Calculated properties

Ag3KNa2P2 (R-3m, rhombohedral)
functional: r2SCAN meta-GGA
mean K Bader volume: 22.1 Å3
mean Na Bader volume: 10.6 Å3
mean Ag Bader volume: 24.5 Å3
mean P Bader volume: 34.1 Å3

Al7Zn (Fm-3m, cubic)
functional: r2SCAN meta-GGA
electric field gradient V_zz at Zn: 0.00 ×10²¹ V/m²

EuGa2(SeO3)4 (P2/m)
functional: HSE06 hybrid DFT
computed E_gap: 2.2 eV

A15 AuV3
functional: DFT-LDA
density of states within about 0.4 eV of the Fermi energy: 1.442 states/eV per atom

ordered Cs0.5K0.5InPb (P4mm, tetragonal)
functional: SCAN+rVV10
mean atomic volume: 37 Å³ per atom

Au2Mg7Sn (I4/mmm, tetragonal)
functional: r2SCAN meta-GGA
elastic constant C11: 96.8 GPa
elastic constant C12: 28.5 GPa
elastic constant C13: 43.3 GPa
elastic constant C33: 85.2 GPa
elastic constant C44: 34.1 GPa
elastic constant C66: 26.1 GPa

amorphous 61.3La2O3-29BaO-9.7HfO2 (mol%)
functional: r2SCAN+rVV10
remark: a learned potential made the glass
300 K min. thermal conductivity (Cahill-Pohl): 0.62 W/(m·K)
Cahill–Pohl κ_min(T → ∞): 0.65 W/(m·K)
P-wave velocity V_P: 4.00 km s⁻¹
shear wave speed: 2.04 km s⁻¹

CoPd7S2 (P1), (100) surface
functional: r2SCAN meta-GGA
surface energy per unit area: 1.1 J m-2

C6Hf5Nb (C2/m, monoclinic)
functional: r2SCAN meta-GGA
formation energy per atom: -1.0 eV atom⁻¹

BrFTl2 (R-3m, rhombohedral)
functional: r2SCAN meta-GGA
hole effective mass m_h* harmonically averaged over directions: 0.369 m_0

Ba3Bi4Sc2 (C2/m, monoclinic)
functional: r2SCAN+rVV10 shifted to the HSE06 gap
refractive index for 589 nm light polarised at an angle of 18° to the a-axis: 3.30
refractive index at 589 nm at 14° to the c axis: 3.47
refractive index along the b axis at 589 nm: 3.77

rock-salt NaBr (Fm-3m)
functional: BEEF-vdW, with its ensemble's spread
formation energy per atom: -1.6 eV atom⁻¹
observed: formation enthalpy -361 kJ/mol (compiled standard enthalpy)

Ca2PPd6 (C2/m, monoclinic)
functional: r2SCAN meta-GGA
mean Ca Bader volume: 12.6 Å3
mean Pd Bader volume: 19.6 Å3
mean P Bader volume: 13.6 Å3

amorphous Hf50Nb37Ta13 oxide
functional: r2SCAN+rVV10
remark: a learned potential made the glass
harmonic lattice specific heat C_V at 100 K: 0.140 J g⁻¹ K⁻¹
harmonic lattice specific heat C_V at 150 K: 0.207 J g⁻¹ K⁻¹
harmonic lattice specific heat C_V at 200 K: 0.260 J g⁻¹ K⁻¹
harmonic lattice specific heat C_V at 250 K: 0.300 J g⁻¹ K⁻¹
harmonic lattice specific heat C_V at 300 K: 0.330 J g⁻¹ K⁻¹
harmonic lattice specific heat C_V at 400 K: 0.369 J g⁻¹ K⁻¹

CuPt6Sn (P4/mmm, tetragonal)
functional: r2SCAN meta-GGA
remark: metallic, and in good metals electrons carry most of the heat
bulk/shear modulus ratio: 3.90
longitudinal sound velocity v_L: 4.12 km s⁻¹
v_t: 1.80 km s⁻¹
average acoustic velocity: 2.04 km s⁻¹
Debye temperature: 244 K
minimum lattice contribution to the thermal conductivity: 0.70 W/(m·K)

H4PtRa2 (I4/mmm, tetragonal)
functional: r2SCAN shifted to the HSE06 gap
n_∞: 2.44
high-frequency dielectric constant: 5.94
refractive index at 589 nm: 2.83
birefringence in the long-wavelength limit: 0.207
birefringence at a wavelength of 589 nm: 0.528
direct optical absorption onset E_onset at 1 μm⁻¹: 2.58 eV